r²SCAN+rVV10 predicts that C12H12Cl4Cu2N6 (C2/c) has an effective mass of electrons at an angle of 4° to the crystallographic a axis of 12 mₑ, an effective electron mass at 4° to the ab-plane normal of 36 mₑ and an electron effective mass along [010] of 39 mₑ. r²SCAN predicts that Cr2Pd4Au3 (C2/m) has a mean Cr Bader volume of 10.9 Å3, a mean Pd Bader volume of 16.2 Å3 and a mean Au Bader volume of 18.3 Å3. HSE predicts that Ba2P2Se6 (barium hexaselenodiphosphate(IV)) (P21/c) has a smallest HSE06 direct gap between the first and second conduction bands near the band edge (up to 5 eV) of 0.02 eV and a HSE06 mean effective mass m* of the heavier charge carrier of 1.87 mₑ. r²SCAN+rVV10 predicts that TlAlI4 (P21/c) has an energy above hull (E_hull) of 0.0 meV per atom, a cohesive energy of 2.77 eV/atom, a calculated density of 4.95 g/cm3 and a formation enthalpy with spin-orbit coupling of -0.741 eV/atom. HSEsol gives the (110) facet of CsCl-type AlOs (thickness t = 10.6 Å) a workfunction of 5.0 eV. MS0 predicts that RhTa (P21/m) has a N(E) within ~0.4 eV of EF of 0.669 states/eV per atom. r²SCAN predicts that CoSrGe2 (Cmcm) has a density of states at the Fermi level of 0.48 per eV per atom. r²SCAN predicts that the H_i defect in TaTiC2 (R-3m) has a net spin moment change of the simulation cell after inserting one hydrogen atom of 0.00 Bohr magnetons. r²SCAN gives ZnAu7 (Fm-3m) an imaginary part of the interband dielectric function at 3 eV of 9.0 and an imaginary part of the interband dielectric function at 5 eV of 4.5. r²SCAN+SOC gives Hg2MnF8 (C2/m) a spin-only saturation magnetization μ₀M_s of 0.24 T. r²SCAN gives SrCuSi (P-6m2) a N(E) within ~0.2 eV of EF of 0.525 states/eV per atom, an average Fermi velocity of 5.485 10⁵ m/s, a direction-averaged Drude plasma frequency of 4.919 eV, a basal-plane Drude plasma energy ħω_p of 5.910 eV, a c-axis unscreened plasma energy of 1.654 eV and an orientationally averaged ρλ figure of merit of 14.78 10⁻¹⁶ Ω m². SCAN+rVV10 predicts that the (010) facet of Hg2Cd2MgTe5 (Imm2) (thickness t = 9.2 Å) (remark: doubtful: it includes the strain energy of another functional's geometry) has a surface formation energy of 0.3 J m-2. r²SCAN gives A15 AuTa3 an E_form of -0.1 eV/atom. r²SCAN predicts that L12 trinickel aluminide has a volume per atom of 11 A^3/atom. In the lab, CuGaSe2 (I-42d) shows a volume of 21.76 Å³/atom (293 K, diffraction). r²SCAN+D3(BJ) gives chalcopyrite CGSe a volume per atom of 21 A^3/atom. Experimentally, Co3Mo (P63/mmc) has a formation enthalpy of -21.2 kJ/mol (298 K, solid-electrolyte emf data). TM predicts that D019 Co3Mo (P63/mmc) (remark: doubtful: it includes the strain energy of another functional's geometry) has an E_form of 0.0 eV/atom.